Computed values

Formula & Space group & Case & Functional & Result & experimental value \\
\hline
Rb₂Zn₂F₇ & No. 65 & - & DFT-r2SCAN & magnetic moment 0.00 μB per atom & - \\
LaRh₆GeAs₃ & No. 187 & - & DFT-r2SCAN & elastic constant (C11) 295 GPa; elastic constant (C12) 130 GPa; elastic constant (C13) 146 GPa; elastic constant (C33) 265 GPa; elastic constant (C44) 56.1 GPa & - \\
MnP₄O₁₁ & No. 14 & - & r2SCAN+U & nearest neighbours (P–O) 1.46 Å; nearest neighbours (Mn–O) 2.10 Å & - \\
CaAg₃Te₃ & No. 148 & - & r2SCAN+rVV10 & mean Bader basin volume (Ag) 21.7 Å³; mean Bader basin volume (Ca) 14.5 Å³; mean Bader basin volume (Te) 37.4 Å³ & - \\
tetragonal NbP(001) on top of cubic YN(100) & - & - & r2SCAN+rVV10 & shortest distance across 2.12 Å & - \\
TiS₂ & No. 14 & - & optB88-vdW & volume 18.0 Å³ per atom & TiS2 (C2/m): volume = 39.12 Å³/atom (diffraction) \\
SbAlCl6 & C2/m & -1% biaxial strain in the (010) plane & HSE06+D3 & calculated smallest direct gap 4.603 eV; energy relative to the unstrained cell 0.216 meV/atom; mean in-plane stress, positive in tension -0.066 GPa & - \\
Li₂ZnW₂O₈ & No. 2 & - & DFT-r2SCAN & distance to the next valence band 0.31 eV & - \\